First-principles data

BaGeSe$_{4}$Zn (Ama2, orthorhombic) / r2SCAN / mass per unit volume: 4.78 g/cm^3 / energy above the convex hull of competing phases: -8 meV per atom / cohesive energy E$_{c}$: 3.62 eV/atom [experiment: density 4.897 g/cm³ (orthorhombic, from X-ray cell)]
N$_{3}$Ta$_{5}$ (Pca2$_{1}$, orthorhombic) / r2SCAN / mass per unit volume: 15.51 g/cm^3 / energy above the convex hull of competing phases: 62 meV per atom / cohesive energy E$_{c}$: 7.82 eV/atom / DOS(E$_{F}$): 0.35 per eV per atom
Cu$_{4}$Ge$_{4}$LiMg$_{4}$ (Pmm2, orthorhombic) / r²SCAN+rVV10 / mass per unit volume: 5.24 g/cm^3 / energy above the convex hull of competing phases: 52 meV per atom / cohesive energy E$_{c}$: 3.39 eV/atom / DOS(E$_{F}$): 0.26 per eV per atom
BiCaF$_{6}$ (C2/m, monoclinic) / r²SCAN+rVV10 (remark: elastically unstable) / mass per unit volume: 4.82 g/cm^3
CrSiTi (P$\bar{6}$2m, hexagonal) / r2SCAN / mass per unit volume: 5.11 g/cm^3
B33 HfNi (Cmcm) / PBEsol / mass per unit volume: 12.60 g/cm^3 / avg. NN distance r$_{NN}$: 2.606 Å / lattice parameter along the a axis: 3.204 Å / b: 9.713 Å / c: 4.018 Å / average of the 7 shortest interatomic distances from the Hf site: 2.655 Å [experiment: a = 3.22, b = 9.82, c = 4.12 Å (cell quoted from ICSD entry 638689, on the paper's own axes)]
GeO$_{7}$W$_{2}$ (P$\bar{1}$, triclinic) / r²SCAN+U+rVV10 / mass per unit volume: 8.56 g/cm^3 / energy above the convex hull of competing phases: 45 meV per atom
Ca$_{6}$PtSb$_{2}$ (P$\bar{6}$2m, hexagonal) / r²SCAN+rVV10 / mass per unit volume: 4.29 g/cm^3
Hf$_{2}$RuZr (P4mm, tetragonal) / r2SCAN / mass per unit volume: 11.56 g/cm^3 / avg. NN distance r$_{NN}$: 2.881 Å / lattice parameter along the a axis: 3.259 Å / c: 7.428 Å / average of the 14 shortest interatomic distances from the Hf site: 3.197 Å
C$_{14}$H$_{18}$Ag$_{2}$Cl$_{4}$As$_{2}$ (C2/m, monoclinic) / r²SCAN+D3(BJ) / mass per unit volume: 2.392 g/cm^3 / avg. NN distance r$_{NN}$: 1.373 Å / lattice parameter along the a axis: 20.38 Å / b: 5.536 Å / c: 8.736 Å / cell angle beta (conventional cell): 102.2 degrees
AgO$_{6}$PtSb (P$\bar{3}$1c, trigonal) / r2SCAN / mass per unit volume: 7.94 g/cm^3
GeTe$_{3}$Y (R$\bar{3}$, rhombohedral) / r²SCAN+rVV10 / mass per unit volume: 5.38 g/cm^3 / energy above the convex hull of competing phases: 2 meV per atom / cohesive energy E$_{c}$: 4.06 eV/atom
NbTe$_{5}$ (Cmcm, orthorhombic) / vdW-DF3-opt2 / mass per unit volume: 6.58 g/cm^3 / energy above the convex hull of competing phases: 65 meV per atom / DOS(E$_{F}$): 0.53 per eV per atom
NbS$_{8}$SnTi$_{2}$ (P2/m, monoclinic) / r²SCAN+D3(BJ) / mass per unit volume: 3.858 g/cm^3 / avg. NN distance r$_{NN}$: 2.444 Å / lattice parameter along the a axis: 5.769 Å / b: 3.459 Å / c: 12.16 Å / cell angle beta (conventional cell): 90.11 degrees
Li$_{4}$NiO$_{12}$Sn$_{4}$ (P2$_{1}$, monoclinic) / r2SCAN / mass per unit volume: 5.47 g/cm^3 / energy above the convex hull of competing phases: 62 meV per atom / cohesive energy E$_{c}$: 4.57 eV/atom
N$_{5}$Rb$_{3}$W$_{2}$ (I4$_{1}$, tetragonal) / r2SCAN / mass per unit volume: 5.42 g/cm^3 / energy above the convex hull of competing phases: 15 meV per atom / cohesive energy E$_{c}$: 4.83 eV/atom
Ca2Pt3Al4Ge (P-4m2) / r2SCAN / mass per unit volume: 7.43 g/cm^3
Al$_{2}$Se$_{4}$Te (I4/m, tetragonal) / r²SCAN+rVV10 / mass per unit volume: 4.56 g/cm^3 / energy above the convex hull of competing phases: -2 meV per atom / cohesive energy E$_{c}$: 3.69 eV/atom
In2AlGaN3P (Cm) / r2SCAN / mass per unit volume: 5.432 g/cm^3 / avg. NN distance r$_{NN}$: 2.052 Å / lattice parameter along the a axis: 13.11 Å / b: 3.426 Å / c: 6.079 Å / cell angle beta (conventional cell): 116.6 degrees
ordered K$_{0.5}$Na$_{0.5}$In$_{0.5}$Al$_{0.5}$F$_{3}$ (F$\bar{4}$3m, cubic) / r²SCAN+rVV10 / mass per unit volume: 3.91 g/cm^3 / energy above the convex hull of competing phases: 28 meV per atom / cohesive energy E$_{c}$: 4.58 eV/atom
scheelite-type CaMoO4 (I41/a) / r2SCAN / mass per unit volume: 4.27 g/cm^3 / energy above the convex hull of competing phases: -186 meV per atom / cohesive energy E$_{c}$: 5.93 eV/atom [experiment: density 4.256 g/cm³ (scheelite, 298 K, X-ray diffraction)]
MnO$_{6}$SrZr$_{2}$ (R3, rhombohedral) / r²SCAN+U / mass per unit volume: 5.29 g/cm^3 / energy above the convex hull of competing phases: 64 meV per atom
Hf$_{2}$P$_{2}$Se (P$\bar{3}$m1, trigonal) / r2SCAN / mass per unit volume: 7.843 g/cm^3 / avg. NN distance r$_{NN}$: 2.626 Å / lattice parameter along the a axis: 4.078 Å / c: 7.318 Å / average of the 4 shortest interatomic distances from the P site: 2.563 Å
Fe$_{6}$Ga (R$\bar{3}$m, rhombohedral) / r2SCAN / mass per unit volume: 8.06 g/cm^3 / energy above the convex hull of competing phases: 5 meV per atom / cohesive energy E$_{c}$: 4.48 eV/atom / DOS(E$_{F}$): 0.44 per eV per atom